- Pt3V [Pmmn, orthorhombic]: DFT-PBEsol formation energy -0.48 eV per atom; vs experiment: Pt3V (I4/mmm): formation enthalpy = -110 kJ/mol (direct synthesis calorimetry at 1473 K)
- Sn8AgCa2 [P4/mmm, tetragonal]: DFT (r2SCAN) nearest neighbours (Ag–Sn) 2.93 Å, nearest neighbours (Ca–Sn) 3.32 Å, nearest neighbours (Sn–Sn) 3.35 Å
- Cu5PtPd2 [I4/mmm, tetragonal]: DFT (r2SCAN) mean Bader charge (Pd) -0.25 e, mean Bader charge (Pt) -0.68 e, mean Bader charge (Cu) 0.24 e
- ThCr2Si2-type KNi2Se2 [I4/mmm]: DFT (r2SCAN) mean spins with what they induce (Ni) 1.18 μB
- Ru4GeSi [P4/mmm, tetragonal]: r2SCAN+SOC volume 15.1 Å³ per atom
- Sc4S3O5 [Cm, monoclinic]: DFT (r2SCAN) computed band gap 1.84 eV
- Sn4In3MgBa2 [P-4m2, tetragonal]: DFT (r2SCAN) nearest neighbours (In–Sn) 2.85 Å, nearest neighbours (Mg–Sn) 2.98 Å, nearest neighbours (Ba–Sn) 3.82 Å
- neodymium oxyorthosilicate [P21/c, monoclinic]: DFT (r2SCAN) mean on site force constant (Nd) 217 N/m, mean on site force constant (Si) 740 N/m, mean on site force constant (O) 249 N/m